Formula	Symmetry	Case	Method	Remark	Result	experiment
molybdenum(VI) oxide	No. 113	-	HSE06	-	atomic volume 14.1 A^3/atom	MoO3 (Pnma): volume 12.69 Å³/atom (diffraction)
C₃Ge₃Pb₂	No. 42	-	TASK	-	D(E) averaged from about 0.2 eV below to about 0.2 eV above EF 0.011 states/eV per atom	-
C₁₂H₈CdN₂O₃S₂	No. 2	-	r2SCAN+rVV10	-	number of electrons in occupied 2p states per N atom 3.6; occupied N 2p band center relative to the valence band maximum -4.52 eV; number of electrons in occupied 1s states per H atom 0.7; occupied H 1s band center relative to the valence band maximum -6.08 eV; number of electrons in occupied 4d states per Cd atom 10; occupied Cd 4d band center relative to the valence band maximum -6.81 eV	-
CsRbThCl6	P-31c	-	HSE06	-	theoretical min. direct gap 6.67 eV; theoretical Eg (with SOC) 6.60 eV; theoretical Eg^dir (with SOC) 6.64 eV	-
tantalum phosphide Ta₂P₃	No. 187	-	PET-MAD-S 1.6 (machine-learned potential)	-	wavenumber of the lowest-lying optical phonon at the Brillouin zone centre (negative if imaginary) 114.2 cm-1	-
lutetium carbide Lu₄C₃	No. 220	carriers: electrons	HSE06	-	smallest vertical energy difference, up to 5 eV, between the electron band and the next band near the conduction band edge in HSE06 0.00 eV; HSE06 limited electron DOS mass 0.69 m_e	-
intermetallic Pd₂PbBi	No. 8	-	r2SCAN	-	theoretical band gap Eg 0.00 eV	-
sodium strontium plutonium fluoride Na₂SrPuF₈	No. 119	-	r2SCAN+U	-	μ0M 0.27 T	-
SrCa(O2)2	C2	-	HSE06	-	theoretical min. direct gap 5.26 eV	-
tetragonal thallium monosulfide	No. 140	-	r2SCAN + spin-orbit coupling	The undoped crystal's own electrons and holes change the coefficient by 10 μV/K or more up to 10¹⁸ per cm³ at 600 K and up to 10¹⁹ at 900 K, and the second set's often at heavier doping and lower temperature too. Those values, of which some even have their sign reversed, hang on the gap, and on giving electrons and holes the same relaxation time. r2SCAN usually makes a gap too narrow. HSE06 gives these bands a gap of 1.04 eV	a-axis Seebeck coefficient αa (undoped, T = 300 K) -54 uV/K; a-axis Seebeck coefficient αa (undoped, T = 600 K) -44 uV/K; a-axis Seebeck coefficient αa (undoped, T = 900 K) -33 uV/K; thermopower S (undoped, c direction, 300 K) -767 uV/K; thermopower S (undoped, c direction, 600 K) -451 uV/K; thermopower S (undoped, c direction, 900 K) -339 uV/K	-
barium aluminum oxide Ba₃Al₄O₉	No. 2	O interstitial, in the growth environment that most promotes this defect	r2SCAN with HSE06 band edges	further charges may be stable	E_f(q = 0, EF = E_VBM) 1.59 eV; E_f(q = -1, EF = E_VBM) 4.28 eV; E_f(q = -2, EF = E_VBM) 6.93 eV	-
NiCu	Pnma	-	r2SCAN	-	magnetic moment 0.26 μ_B/atom	-
NpOSe	P4/nmm	-	r2SCAN	-	neptunium 6d density of states at the Fermi energy per eV per neptunium atom 0.020; neptunium 5f density of states at the Fermi energy per eV per neptunium atom 0.13; oxygen 2p density of states at the Fermi energy per eV per oxygen atom 0.003; selenium 4p density of states at the Fermi energy per eV per selenium atom 0.022	-
Hf₂S₂Se₄Sn	No. 156	uniaxial strain ε = +1% along [11-20]	rVV10	-	theoretical Eg^dir 1.176 eV	-
Cs2Rb5O2Br3	I4/mmm	-	r2SCAN+rVV10	-	energy above the ground-state hull 10 meV per atom; E_coh per atom 2.91 eV/atom; ρ 3.81 g/cm3	-
Ce2SnS5	Pbam	-	r2SCAN	-	atomic volume 22.2 A^3/atom	-
Pd₃Sn (110) on top of CaSnF₆ (01-12)	-	-	r2SCAN+rVV10	this method failed a lab check: work of separation	work of separation 0.44 J m⁻²	-
yttrium tin germanide YSnGe	No. 63	-	r2SCAN	-	wavelength of the reflectance dip 460 nm; reflectance at the dip 47 %	-
K2IrO4	C2/m	-	r2SCAN shifted to the HSE06 gap	-	theoretical offset of the absorption onset above the band gap 0.17 eV; direct absorption onset at α = 10 μm⁻¹ 1.67 eV; direct absorption coefficient at 589 nm 1.6 per μm; ideal solar cell efficiency for a 0.5 μm thick absorber with direct absorption only 23.0 %	-
K2Cu2UTe4	C2/m	-	r2SCAN+rVV10	-	DOS(EF) 0.27 per eV per atom	-
rutile vanadium dioxide	-	-	PET-OMat-S (machine-learned potential)	-	total energy relative to the CaF₂-type structure -209.3 meV per atom	-
Na3AlF6	I4/mmm	-	PBEsol	-	atomic volume 14.4 A^3/atom	Na3AlF6 (P21/c): volume 11.72 Å³/atom (diffraction)
lithium manganese oxide Li₅Mn₃O₈	No. 1	-	r2SCAN+U	-	me* (DOS) 4.8 m_e; effective DOS Nc (T = 300 K) 2.6e+20 cm^-3; separation between the lowest conduction band and the next one of the same spin 0.14 eV; effective mass of holes 2.6 m_e; hole density-of-states effective mass 3.7 m_e; effective valence band density of states (300 K) 1.8e+20 cm^-3	-
intermetallic CaMgInGa	No. 216	-	r2SCAN	-	K0 43 GPa	-
barium lutetium iron oxide Ba₂LuFeO₆	No. 225	at T = 300 K	r2SCAN+U	-	phonon thermal conductivity 7.4 W/m-K; monoisotopic lattice thermal conductivity 7.5 W/m-K; lattice thermal conductivity at a crystallite size of 100 nm 4.6 W/m-K; lattice thermal diffusivity 2.9 mm²/s; volumetric heat capacity at constant volume 2.55 MJ/(m³ K); Cv-weighted anharmonic phonon linewidth as % of frequency 1.7	-
GaIn₅N₃Sb₃	No. 25	-	HSE06	-	theoretical band gap Eg 0.00 eV	-
CHf₂N₂Ti	No. 139	-	PBEsol	-	product of resistivity and electron mean free path along the c direction 21.15 10⁻¹⁶ Ω m²	-
C₇H₄BrNS	No. 4	-	MS1	-	theoretical Eg^dir 2.769 eV	-
KEuVO4	Cmcm	-	r2SCAN	-	number of electrons in occupied 3p states per K atom 5.9; occupied K 3p band center relative to the valence band maximum -14.92 eV; number of electrons in occupied 5d states per Eu atom 0.8; occupied Eu 5d band center relative to the valence band maximum -5.77 eV; number of electrons in occupied 4f states per Eu atom 6.8; occupied Eu 4f band center relative to the valence band maximum -0.18 eV	-
Mn2Ge	P63/mmc	-	MACE-MPA-0 (machine-learned potential)	-	wavenumber of the lowest-lying optical phonon at the Brillouin zone centre (negative if imaginary) -52.05 cm-1	-
AlCuGa₂Ir₂Ti₃	No. 38	-	optB88-vdW	-	atomic volume 15.0 A^3/atom	-
lead hafnium titanium oxide Pb₂HfTiO₆	No. 44	-	HSE06	-	theoretical band gap Eg 2.90 eV	-